GaP, -2.25% equibiaxial strain in (001) by PET-OMAD-S (machine-learned potential) -> isotropic average of the lattice thermal conductivity tensor at 300 K 104.5 W m⁻¹ K⁻¹, lattice contribution to the thermal conductivity normal to the c axis at 300 K 100.2 W m⁻¹ K⁻¹, lattice thermal conductivity parallel to c (300 K) 113.1 W m⁻¹ K⁻¹, average lattice thermal conductivity of the isotopically pure crystal at 300 K 117.7 W m⁻¹ K⁻¹; vs observed: unstrained GaP (F-43m): thermal conductivity 110 W/(m K) (300 K); unstrained GaP (zincblende, F-43m): thermal conductivity 110 W/(m K) (298 K)
InP, under 1.5 GPa pressure by PBEsol -> isotropic average of the lattice thermal conductivity tensor at 300 K 63.51 W m⁻¹ K⁻¹, average lattice thermal conductivity of the isotopically pure crystal at 300 K 64.25 W m⁻¹ K⁻¹; vs observed: InP (cubic, F-43m) at ambient pressure: thermal conductivity 70 W/(m K)
GaAlN2 (P3m1) by PET-MAD-S 1.6 (machine-learned potential) -> isotropic average of the lattice thermal conductivity tensor at 300 K 160.8 W m⁻¹ K⁻¹, lattice contribution to the thermal conductivity normal to the c axis at 300 K 182.7 W m⁻¹ K⁻¹, lattice thermal conductivity parallel to c (300 K) 117.1 W m⁻¹ K⁻¹, average lattice thermal conductivity of the isotopically pure crystal at 300 K 172.6 W m⁻¹ K⁻¹
C (Fd-3m), +1% biaxial strain in the (001) plane by PET-OMAD-S+D3(BJ) (machine-learned potential) -> isotropic average of the lattice thermal conductivity tensor at 300 K 1948 W m⁻¹ K⁻¹, lattice contribution to the thermal conductivity normal to the c axis at 300 K 1960 W m⁻¹ K⁻¹, lattice thermal conductivity parallel to c (300 K) 1925 W m⁻¹ K⁻¹, average lattice thermal conductivity of the isotopically pure crystal at 300 K 2620 W m⁻¹ K⁻¹; vs observed: unstrained C (diamond, Fd-3m): thermal conductivity 2000 W/(m K) (293 K), thermal conductivity 2000 W/(m K)
YNiSb (F-43m, no. 216), under 1 GPa pressure by PET-MAD-S 1.6 (machine-learned potential) -> isotropic average of the lattice thermal conductivity tensor at 300 K 7.453 W m⁻¹ K⁻¹, average lattice thermal conductivity of the isotopically pure crystal at 300 K 7.627 W m⁻¹ K⁻¹; vs observed: YNiSb (F-43m) at ambient pressure: thermal conductivity 2.3 W/(m K) (300 K, lattice part)
zinc-blende AlAs (F-43m), at 0.5 GPa by PBEsol -> isotropic average of the lattice thermal conductivity tensor at 300 K 74.09 W m⁻¹ K⁻¹, average lattice thermal conductivity of the isotopically pure crystal at 300 K 74.09 W m⁻¹ K⁻¹; vs observed: AlAs (sphalerite, F-43m) at ambient pressure: thermal conductivity 84 W/(m K) (300 K)
zinc-blende GaAs (F-43m), +1.5% shear strain between [110] and [001] by PET-OMat-S+D3(BJ) (machine-learned potential) -> isotropic average of the lattice thermal conductivity tensor at 300 K 35.46 W m⁻¹ K⁻¹, average lattice thermal conductivity of the isotopically pure crystal at 300 K 36.18 W m⁻¹ K⁻¹; vs observed: unstrained GaAs (F-43m): thermal conductivity 0.46 W/(cm K), or 46 W/(m K) (300 K)
CdTe by PBEsol -> isotropic average of the lattice thermal conductivity tensor at 300 K 6.351 W m⁻¹ K⁻¹, average lattice thermal conductivity of the isotopically pure crystal at 300 K 6.511 W m⁻¹ K⁻¹; vs observed: thermal conductivity 5.85 W/(m K) (sphalerite, 300 K)